First-principles data

## tetragonal Na$_2$Au (I4/mmm, No. 139)
PBE results
heat of formation: -0.22 eV per atom

## Hf3ZrSe8 (P2/m), V substituting for Hf (site 2 of 2), 1 in 6
PBE+D3(BJ) results
remark: doubtful: the moment doesn't fit the electron count, so bands are partly filled on this k-mesh
net spin magnetization integrated over the cell: 1.232 Bohr magnetons
maximum site-projected spin moment: 1.281 Bohr magnetons

## rhombohedral MgInAlO$_4$ (R3m, No. 160)
PBE results
orientationally averaged effective hole mass (harmonic average): 2.551 m0

## triclinic Lu$_2$Sc$_2$Zr$_3$O$_{12}$ (P1, No. 1)
r²SCAN results
density ρ: 6.50 g/cc
formation energy ΔE$_{cp}$ relative to the most competing phases: 27 meV/atom
cohesive energy (E$_{coh}$): 7.36 eV per atom

## trigonal divanadium carbide (P$\bar{3}$m1, No. 164)
PBE results
lowest zone-center optical phonon frequency (negative if imaginary): 213.5 cm⁻¹

## orthorhombic SmReB₂ (Pnma)
r²SCAN results
remark: 4f levels left out
calculated band gap E$_g$: 0.00 eV

## tetragonal TiNbRuAl$_2$(110) surface (I4mm, No. 107), slab thickness = 6.5 Å
PBEsol results
workfunction: 4.30 eV

## hexagonal NaSrAs (P$\bar{6}$2m, No. 189)
r²SCAN results
magnetic moment: 0.00 Bohr magnetons per atom

## hexagonal TiVC$_2$ (P6$_3$/mmc, No. 194)
r²SCAN results
density ρ: 5.37 g/cc
formation energy ΔE$_{cp}$ relative to the most competing phases: 85 meV/atom
cohesive energy (E$_{coh}$): 6.85 eV per atom
electronic density of states at the Fermi level N(E$_F$): 0.48 per eV per atom

## cubic CaPdGe (P2$_1$3, No. 198)
r²SCAN results
magnetic moment: 0.00 Bohr magnetons per atom

## monoclinic manganese metavanadate
r²SCAN results
remark: the magnetic order is undecided
magnetic moment: 0.00 Bohr magnetons per atom

## hexagonal close-packed zinc, under biaxial strain of +3% in the (11$\bar{2}$0) plane
r²SCAN results
V/N: 15.3 A^3/atom
expt.: unstrained Zn (P63/mmc): volume = 15.21 Å³/atom (diffraction)

## Hg3VO2F6 (R-3m)
r2SCAN+U+rVV10 results
V/N: 14.0 A^3/atom

## Cr3TeBr4Cl3 (P3m1)
HSE06 results
calculated band gap E$_g$: 2.58 eV

## rhombohedral K$_4$Ti$_3$O$_8$ (R$\bar{3}$m, No. 166)
r²SCAN results
calculated direct band gap: 3.22 eV

## monoclinic Cs$_2$NaBP$_2$ (C2/m, No. 12)
r2SCAN+rVV10 results
pressure coefficient of the mean refractive index: 33.38 10⁻³ per GPa
maximum stress-optic coefficient: 80.12 per TPa
maximum acousto-optic figure of merit M$_2$ for longitudinal waves: 70.4 10⁻¹⁵ s³/kg
max. Brillouin FOM (n⁷p²/ρv): 1684 10⁻⁹ m² s/kg